Computed values

In the lab, CsF (Fm-3m) shows a shear modulus of 9.61 GPa (NaCl structure, polycrystal, 298 K, Voigt-Reuss-Hill average of single-crystal constants, from single-crystal elastic constants), a Young's modulus of 25.41 GPa (NaCl structure, polycrystal, 298 K, Voigt-Reuss-Hill average of single-crystal constants, from single-crystal elastic constants), a Poisson's ratio of 0.323 (NaCl structure, polycrystal, 298 K, Voigt-Reuss-Hill average of single-crystal constants, from single-crystal elastic constants), a C11 of 44.06 GPa (NaCl structure) and a C12 of 13.8 GPa (NaCl structure, single crystal, 298 K, adiabatic, ultrasonic). At the MS2 level, rock-salt cesium fluoride [Fm-3m, No. 225] shows an orientation-averaged shear modulus G of 10.5 GPa, an E (polycrystalline average) of 27.6 GPa, an isotropic transverse contraction ratio of 0.311, an elastic stiffness coefficient c11 of 46.5 GPa, an elastic stiffness coefficient c12 of 13.3 GPa and an elastic stiffness coefficient c13 of 13.3 GPa.

At the r2SCAN+rVV10 with HSE06 band edges level, a Cl_O center in BiHSe2O6 [Cc, No. 9] (4a site at (0.24, 0.23, 0.13)) shows a zero-phonon line energy E_ZPL for capture of a hole by the defect with charge -1 of 2.50 eV, a relaxation energy for hole capture in charge state -1 of 1.22 eV, a ⟨ħω⟩ (h⁺ capture, initial q = -1) of 42 meV, a classical barrier for nonradiative hole capture in charge state -1 of 0.33 eV, a vertical emission energy for radiative hole capture by the -1 state of 1.27 eV and an emission bandwidth at 300 K for hole capture by a center of charge -1 of 0.65 eV.

According to r2SCAN, InTi3C2 MAX phase has an orbital-resolved DOS at EF for Ti 3d (eV⁻¹ per Ti atom) of 0.45, an orbital-resolved DOS at EF for In 5s (eV⁻¹ per In atom) of 0.033, an orbital-resolved DOS at EF for In 5p (eV⁻¹ per In atom) of 0.15 and an orbital-resolved DOS at EF for C 2p (eV⁻¹ per C atom) of 0.032.

At the r2SCAN+rVV10 level, Zr2USe6 [P-31m, No. 162] shows an electron effective mass in the ab plane of 2.7 mₑ and a c-axis electron effective mass of 28 mₑ.

At the r2SCAN+rVV10 level, Nb2Po4OCl10 [P-1, No. 2] shows a mean Nb Bader volume of 10.5 Å3, a mean Po Bader volume of 37.0 Å3, a mean O Bader volume of 13.9 Å3 and a mean Cl Bader volume of 29.3 Å3.

According to r2SCAN, AlB2-type niobium diboride [P6/mmm, No. 191] has an atomic volume of 9.2 Å3/atom.

Experiment gives ZnAl2Se4 (I-4) a bulk modulus of 43.7 GPa (defect chalcopyrite, second-order Birch-Murnaghan fit, high-pressure X-ray diffraction). At the r2SCAN+rVV10 level, ZnAl2Se4 [I-4] shows a bulk modulus K of 47 GPa.

At the r2SCAN level, corundum-type Ta2Mg4O9 [P-3c1, No. 165] shows a specific heat (300 K) of 0.466 J/(g K).

According to r2SCAN+rVV10, amorphous Hf53Zr27Ti15Al5 oxide (remark: a learned potential made the glass) has a density (d) of 7.465 g/cm³, a Young modulus of 141.827 GPa, a mean number of nearest neighbours around a cation of 6.305, an average bond distance of 2.087 angstrom and a formation energy per atom (E_form) of -3.622 eV per atom.

According to r2SCAN, ZnCu2Ni [I-4m2, No. 119] has a plasma energy of 6.92 eV, an rms Fermi velocity ⟨v_F²⟩^(1/2) of 8.32 ×10⁵ m/s, a ρλ of 8.68 ×10⁻¹⁶ Ω m², a min. plasma freq. of 6.18 eV, a largest intraband plasma frequency of 8.19 eV and a resistivity–mean free path product along the best axis of 6.29 ×10⁻¹⁶ Ω m².

At the HISS level, ordered TaSb0.5As0.25P0.25 [P-3m1, No. 164] (at the lattice parameters of Hf4Sb2AsP) shows a near-Fermi-level density of states (DOS, window half-width ≈ 0.2 eV) of 0.473 states/eV per atom.

At the r2SCAN level, GaCuOS [P21/c, No. 14] shows a hull distance of 90 meV per atom, a cohesive energy Ec of 4.20 eV per atom and a theoretical density of 4.49 g/cm³.

According to r2SCAN, In2Zr4N [I41/amd, No. 141] has a density of states at the Fermi level of 0.42 per eV per atom.

According to HSE06, La2PdZnAs2O2 [P-4m2] (+0.8% biaxial strain in the (110) plane) has an atomic volume of 19.0 Å3/atom.

According to HSE06, C13H10Br2N2O [P21212, No. 18] has a computed energy band gap of 4.52 eV.

At the r2SCAN level, Al4Mn5Ta [P4/mmm, No. 123] shows a computed energy band gap of 0.00 eV.

According to MS2, Ga2Hf6Ge [P4/mmm, No. 123] has a near-Fermi-level density of states (DOS, window half-width ≈ 0.2 eV) of 1.019 states/eV per atom.

According to r2SCAN, AuPdCa2As2 [P-6m2, No. 187] has a hyperbolic window width of 0.36 eV and an average interband dielectric loss factor ε″ over the 800–2500 nm band of 9.8.

According to r2SCAN+rVV10, SrYAuTeSe2 [Cmcm] has an atomic volume of 27.4 Å3/atom.

At the r2SCAN level, LiYSiO4 [Pnma] shows an average partial charge on lithium by Bader partitioning of 0.91 e, an average partial charge on yttrium by Bader partitioning of 2.30 e, an average partial charge on silicon by Bader partitioning of 3.30 e and an average partial charge on oxygen by Bader partitioning of -1.63 e.

According to r2SCAN+U, CoCuNaO4 [P2/m, No. 10] has a real relative permittivity (n² − k²) at 633 nm of 3.6 and an imaginary permittivity ε″ at 633 nm of 9.4.

According to r2SCAN, Y3Cu7Al2 [R-3m] has an orbital-resolved DOS at EF for Y 4d (eV⁻¹ per Y atom) of 1.05, an orbital-resolved DOS at EF for Cu 3d (eV⁻¹ per Cu atom) of 0.14 and an orbital-resolved DOS at EF for Al 3p (eV⁻¹ per Al atom) of 0.46.

At the r2SCAN+rVV10 level, In2SSeTe [Pm] shows a hole effective mass (harmonic mean over directions) of 0.450 mₑ.

At the r2SCAN+D3(BJ) level, Sb2S7 [P-1, No. 2] shows a length of lattice vector a of 6.637 angstrom, a lattice parameter b of 6.659 angstrom, a cell length c of 10.87 angstrom, a theoretical density of 3.281 g/cm³, an average nearest-neighbor distance of 2.253 angstrom and a min. Sb–1NN distance of 2.358 angstrom.

At the r2SCAN+rVV10 level, an orthorhombic BeSiN2 (010)/orthorhombic PbBr2 (100) stack shows a work of separation per unit area of 0.55 J/m², a minimum atom–atom distance between film and substrate of 2.36 angstrom and an interface dipole potential step ΔV of -0.14 eV.

According to time-dependent LDA, RuReB4 [P-6m2, No. 187] has a position of the main maximum of −Im(1/ε) in TD-DFT of 27.8 eV.

As measured, GdAg (Pm-3m) has a volume of 24.37 Å³/atom (diffraction). According to r2SCAN, CsCl-type GdAg [Pm-3m] has an atomic volume of 24.5 Å3/atom.

At the r2SCAN+rVV10 level, C18H12Cl4 [P21/c, No. 14] shows a ΔHf of -0.02 eV per atom.

According to r2SCAN, La2Ni3Zn5 [P-4m2] has a Vzz at the La nucleus of -2.02 ×10²¹ V/m², an asymmetry parameter of the electric field gradient at La of 0.21, an unsigned quadrupole coupling constant (QCC) of La of 10.0 MHz and a maximum lanthanum nuclear quadrupole resonance (NQR) frequency of 2.14 MHz.

At the r2SCAN level, a randomly mixed alloy of Ga0.491Al0.509As [F-43m, No. 216] shows an E_mix of 3.3 meV per atom, an interaction parameter of mixing Ω_mix of 0.026 eV per shared site, a theoretical density of 4.47 g/cm³ and a relative volume deviation from Vegard's law of 0.0 %.

According to r2SCAN+SOC, PtCuMoTa [Pmmm, No. 47] has an atomic volume of 14.9 Å3/atom.

According to r2SCAN, TmTb3Li4Se8 [R-3m, No. 166] has an average electron effective mass of 0.50 mₑ.